Calculated properties

| Crystal | Space group | System | Theory | Volume [Å³ per atom] | measured |
|---|---|---|---|---|---|
| Zr4Pt2O | #139 | - | DFT (r2SCAN) | 19 | - |
| Na3AgCl3Br | #221 | - | hybrid DFT (HSE06) | 23 | - |
| La2CuGeN | #11 | - | DFT (r2SCAN) | 21 | - |
| Li2AgCrCl6 | R3 | - | r2SCAN+U | 20 | - |
| LaAuGa | #44 | - | PET-OMat-S (machine-learned potential) | 24 | - |
| akatoreite (Mn9Al2Si8O24(OH)8) | - | - | r2SCAN+U | 10 | volume = 10.39 Å³/atom (diffraction) |
| Pb4HgS2Se3 | R3m | - | r2SCAN+rVV10 | 34 | - |
| Ba2TiSe4 | #11 | - | r2SCAN+rVV10 | 31 | - |
| Sn3N4 | R-3m | - | AM05 | 13 | - |
| Y2FeCo2 | #64 | - | DFT (r2SCAN) | 18 | - |
| KSnAs | #186 | +2% equibiaxial strain in (10-10) | WC | 32 | unstrained KSnAs (P63mc): volume = 31.13 Å³/atom (diffraction) |
| YNb2Ge2 | #139 | - | DFT-PBEsol | 19 | - |